r²SCAN run on Cu16Fe8GeSi7Se32 in C2, no. 5 finished: K0 = 71 GPa
r²SCAN+U run on Na3Cr3VO8 in C2 finished: distance to the convex hull = 23 meV atom⁻¹, density = 4.13 g/cm³
r²SCAN run on Mg5AuGa2 in Pbam, no. 55 finished: computed band gap = 0.00 eV
r²SCAN+D3(BJ) run on C16H11ClO in P1, no. 1, biaxial ε∥ = +1%, (001) plane finished: a-axis lattice constant = 3.860 angstrom, b = 6.496 angstrom, c-axis lattice parameter = 11.97 angstrom, density = 1.455 g/cm³, mean nearest-neighbor separation = 1.168 angstrom, shortest Cl–X distance (X in the first shell) = 1.735 angstrom; vs experimental value: C16H11ClO (P1): a = 3.865, b = 6.523, c = 12.17 Å (single crystal, 100 K, single-crystal X-ray diffraction, on the paper's own axes)
r²SCAN run on BaPb6Sn2 in P4/mmm finished: density = 8.98 g/cm³, formation energy ΔEcp relative to the most competing phases = 26 meV atom⁻¹, cohesion energy = 3.04 eV per atom, total DOS at the Fermi energy = 0.41 per eV per atom
r²SCAN+U run on K2Np3O8(SeO3)2 in P-1 finished: distance to the convex hull = 0.0 meV atom⁻¹, density = 5.44 g/cm³
r²SCAN+rVV10 run on half-Heusler LiMnAs (210) (remark: perhaps lowered by a distortion) finished: surface energy σ = 1.08 J m⁻²
GGA-PBEsol run on Ga4Al2N4SbP in Cm, no. 8, biaxial ε∥ = +1.5%, (100) plane finished: N(E) within ~0.4 eV of EF = 0.164 states/eV per atom, total energy per atom referenced to zero strain = 5.316 meV atom⁻¹, mean in-plane stress (negative in compression) = 3.946 GPa
HSE run on CsGe2Cl5 in I4/mcm finished: computed smallest direct gap = 3.71 eV, computed band gap including spin-orbit coupling = 3.62 eV
r²SCAN+rVV10 run on Mg2Sb3(BF4)4F9 in P1 finished: formation energy from the elements = -3.01 eV per atom
HSE06 + spin-orbit coupling run on CuCd2GaTe4 in I-42m, no. 121 finished: undoped conductivity σ divided by scattering time τ at 600 K = 6.3e-05 ×10¹⁸ per Ω m s, undoped conductivity σ divided by scattering time τ at 900 K = 0.0042 ×10¹⁸ per Ω m s
BLYP run on MgZn5S3Te3 in P3m1, Sb substituting for S (site 1 of 3), 1 in 9 (remark: doubtful: it includes the strain energy of another functional's geometry) finished: substitution energy = 2.34 eV